Simulation summary

Zr$_3$NbC$_4$ [#221] / PET-OMAD-S (machine-learned potential) / average linear CTE at 300 K: 6.859 ppm/K / Gruneisen gamma at 300 K: 1.833 / heat capacity C$_p$ at 300 K: 151.92 J/(mol K) / 298.15 K entropy: 135.76 J/(mol K)
face-centered cubic aluminium (Al) / DFT-PBEsol / average linear CTE at 300 K: 19.05 ppm/K / Gruneisen gamma at 300 K: 2.010 / heat capacity C$_p$ at 300 K: 23.77 J/(mol K) / 298.15 K entropy: 26.75 J/(mol K) [measured: linear thermal expansion coefficient = 23.6 10⁻⁶/K (wire), Grüneisen parameter = 2.17 (298 K, from thermal expansion data), heat capacity = 23.7 J/(mol K) (fcc, 298 K), standard entropy = 6.769 cal/(mol K) (298.1 K, low-temperature calorimetry)]
rock-salt TiC [Fm-3m] / DFT-PBEsol / average linear CTE at 300 K: 5.491 ppm/K / Gruneisen gamma at 300 K: 1.542 / heat capacity C$_p$ at 300 K: 34.22 J/(mol K) / 298.15 K entropy: 24.18 J/(mol K) [measured: linear thermal expansion coefficient = 7.4 10⁻⁶/K (mean value), heat capacity = 8.04 cal/(mol K) (293 K), standard entropy = 24.2 J/(mol K) (298 K)]
rock-salt sodium bromide (NaBr) [#225] / DFT-PBE / average linear CTE at 300 K: 44.32 ppm/K / Gruneisen gamma at 300 K: 1.760 / heat capacity C$_p$ at 300 K: 52.18 J/(mol K) / 298.15 K entropy: 89.04 J/(mol K) [measured: linear thermal expansion coefficient = 43 10⁻⁶/K (NaCl type), Grüneisen parameter = 1.57 (298 K), heat capacity = 51.4 J/(mol K) (298 K), standard entropy = 86.8 J/(mol K) (298 K)]
B2 ruthenium monoaluminide (RuAl), under 6 GPa / PET-OMAD-S (machine-learned potential) / average linear CTE at 300 K: 7.490 ppm/K / Gruneisen gamma at 300 K: 1.825 / heat capacity C$_p$ at 300 K: 44.38 J/(mol K) / 298.15 K entropy: 48.96 J/(mol K)
KNa$_3$H$_4$ [#221] / PET-OMAD-S (machine-learned potential) (remark: doubtful) / average linear CTE at 300 K: 54.12 ppm/K / Gruneisen gamma at 300 K: 1.659 / heat capacity C$_p$ at 300 K: 159.60 J/(mol K) / 298.15 K entropy: 188.56 J/(mol K)
Nb (niobium metal) [#229] / PET-OMAD-S (machine-learned potential) / average linear CTE at 300 K: 8.298 ppm/K / Gruneisen gamma at 300 K: 1.615 / heat capacity C$_p$ at 300 K: 24.30 J/(mol K) / 298.15 K entropy: 37.40 J/(mol K) [measured: linear thermal expansion coefficient = 7.5 10⁻⁶/K (bcc), Grüneisen parameter = 1.6 (bcc), heat capacity = 24.6 J/(mol K) (bcc, 298.15 K), standard entropy = 36 J/(mol K) (cubic, 298 K)]
CsCl-type caesium bromide (CsBr), under 8 GPa / DFT-PBEsol / average linear CTE at 300 K: 13.82 ppm/K / Gruneisen gamma at 300 K: 1.581 / heat capacity C$_p$ at 300 K: 49.84 J/(mol K) / 298.15 K entropy: 91.04 J/(mol K) [measured: CsBr (CsCl structure, Pm-3m) at ambient pressure: linear thermal expansion coefficient = 46.7 10⁻⁶/K (270 K, optical interference); CsBr (CsCl type, Pm-3m) at ambient pressure: Grüneisen parameter = 1.984 (single crystal, 298 K, ultrasonic pulse); CsBr (Pm-3m) at ambient pressure: heat capacity = 52.93 J/(mol K) (298 K), standard entropy = 113.1 J/(mol K) (298 K)]
Sc2AsP [P4/mmm] / DFT (LDA) / average linear CTE at 300 K: 9.510 ppm/K / Gruneisen gamma at 300 K: 1.469 / heat capacity C$_p$ at 300 K: 91.08 J/(mol K) / 298.15 K entropy: 102.20 J/(mol K)
LiH (lithium hydride) [#225], under 20 GPa / DFT-PBEsol / average linear CTE at 300 K: 8.007 ppm/K / Gruneisen gamma at 300 K: 0.825 / heat capacity C$_p$ at 300 K: 19.850 J/(mol K) / 298.15 K entropy: 11.192 J/(mol K) [measured: LiH (Fm-3m) at ambient pressure: linear thermal expansion coefficient = 47.5 10⁻⁶/K (polycrystal, 300 to 644 K, mean, pressed rods, dilatometry), heat capacity = 27.9 J/(mol K) (298.15 K), standard entropy = 20.01 J/(mol K) (298 K)]
zinc-blende cadmium(II) sulfide (CdS) / DFT-PBEsol / average linear CTE at 300 K: 3.632 ppm/K / Gruneisen gamma at 300 K: 0.435 / heat capacity C$_p$ at 300 K: 46.32 J/(mol K) / 298.15 K entropy: 72.66 J/(mol K) [measured: CdS (P63mc): Grüneisen parameter = 0.61 (298 K), heat capacity = 48.7 J/(mol K) (298 K), standard entropy = 17 cal/(mol K) (298.16 K); CdS (hexagonal, P63mc): linear thermal expansion coefficient = 4 10⁻⁶/K (300 K)]
ZnHgS$_2$ [#115] / DFT-PBEsol / average linear CTE at 300 K: 5.472 ppm/K / Gruneisen gamma at 300 K: 0.656 / heat capacity C$_p$ at 300 K: 92.36 J/(mol K) / 298.15 K entropy: 145.24 J/(mol K)
ilmenite CdTiO3 [R-3] / DFT-PBEsol / average linear CTE at 300 K: 8.059 ppm/K / Gruneisen gamma at 300 K: 1.420 / heat capacity C$_p$ at 300 K: 99.35 J/(mol K) / 298.15 K entropy: 103.15 J/(mol K) [measured: standard entropy = 104.6 J/(mol K) (hexagonal, 298 K); CdTiO3 (phase not stated): heat capacity = 98.5 J/(mol K) (298 K)]
delta-titanium mononitride (TiN) / PET-OMAD-S (machine-learned potential) / average linear CTE at 300 K: 5.671 ppm/K / Gruneisen gamma at 300 K: 1.474 / heat capacity C$_p$ at 300 K: 36.76 J/(mol K) / 298.15 K entropy: 30.28 J/(mol K) [measured: linear thermal expansion coefficient = 9.3 10⁻⁶/K (293 to 1273 K), heat capacity = 36.2 J/(mol K), standard entropy = 30.24 J/(mol K) (osbornite, 298 K)]
rock-salt YS [Fm-3m] / PET-OMAD-S (machine-learned potential) / average linear CTE at 300 K: 11.72 ppm/K / Gruneisen gamma at 300 K: 1.817 / heat capacity C$_p$ at 300 K: 46.44 J/(mol K) / 298.15 K entropy: 58.60 J/(mol K)
ZnTe [F-43m], at 3 GPa / PET-OMAD-S (machine-learned potential) / average linear CTE at 300 K: 5.014 ppm/K / Gruneisen gamma at 300 K: 0.637 / heat capacity C$_p$ at 300 K: 47.84 J/(mol K) / 298.15 K entropy: 79.90 J/(mol K) [measured: ZnTe (F-43m) at ambient pressure: linear thermal expansion coefficient = 8.3 10⁻⁶/K, heat capacity = 49.52 J/(mol K) (298.15 K, adiabatic calorimetry); ZnTe (zincblende, F-43m) at ambient pressure: Grüneisen parameter = 0.07 (low-temperature limit, from thermal expansion), standard entropy = 77.8 J/(mol K) (298 K)]
NbMo$_3$ [#225] / PET-OMAD-S (machine-learned potential) / average linear CTE at 300 K: 5.284 ppm/K / Gruneisen gamma at 300 K: 1.518 / heat capacity C$_p$ at 300 K: 93.40 J/(mol K) / 298.15 K entropy: 114.56 J/(mol K)
Ag3Pt [Pm-3m] / DFT-PBEsol / average linear CTE at 300 K: 13.29 ppm/K / Gruneisen gamma at 300 K: 2.425 / heat capacity C$_p$ at 300 K: 100.40 J/(mol K) / 298.15 K entropy: 160.76 J/(mol K)
NaCl-type caesium hydride (CsH) / DFT-PBE (remark: doubtful) / average linear CTE at 300 K: 44.57 ppm/K / Gruneisen gamma at 300 K: 1.176 / heat capacity C$_p$ at 300 K: 43.20 J/(mol K) / 298.15 K entropy: 74.44 J/(mol K) [measured: heat capacity = 40.6 J/(mol K) (298 K)]
rock-salt vanadium monocarbide (VC) [#225] / DFT-PBEsol / average linear CTE at 300 K: 6.594 ppm/K / Gruneisen gamma at 300 K: 1.942 / heat capacity C$_p$ at 300 K: 35.72 J/(mol K) / 298.15 K entropy: 29.20 J/(mol K) [measured: linear thermal expansion coefficient = 7.3 10⁻⁶/K (NaCl type), heat capacity = 33.34 J/(mol K) (298.16 K), standard entropy = 27.6 J/(mol K) (298 K)]
lithium nitrate (LiNO3) [R3̄c] / PET-OMAD-S (machine-learned potential) / average linear CTE at 300 K: 36.84 ppm/K / in-plane (⊥ c) coefficient of linear thermal expansion at 300 K: 31.59 ppm/K / linear thermal expansivity along c at 300 K: 47.35 ppm/K / Gruneisen gamma at 300 K: 1.676 / heat capacity C$_p$ at 300 K: 83.55 J/(mol K) / 298.15 K entropy: 82.20 J/(mol K) [measured: heat capacity = 83.3 J/(mol K) (298 K), standard entropy = 90 J/(mol K) (298 K)]
Sc3InN4 [Pm-3m] / DFT-PBEsol / average linear CTE at 300 K: 8.627 ppm/K / Gruneisen gamma at 300 K: 1.872 / heat capacity C$_p$ at 300 K: 159.36 J/(mol K) / 298.15 K entropy: 143.68 J/(mol K)
Cd4Se3S [Cm] / PET-OMAD-S (machine-learned potential) / average linear CTE at 300 K: 3.223 ppm/K / Gruneisen gamma at 300 K: 0.352 / heat capacity C$_p$ at 300 K: 191.12 J/(mol K) / 298.15 K entropy: 334.80 J/(mol K)
NiOs$_3$Al$_4$ [#229] / PET-OMAD-S (machine-learned potential) / average linear CTE at 300 K: 7.779 ppm/K / Gruneisen gamma at 300 K: 1.802 / heat capacity C$_p$ at 300 K: 179.20 J/(mol K) / 298.15 K entropy: 209.52 J/(mol K)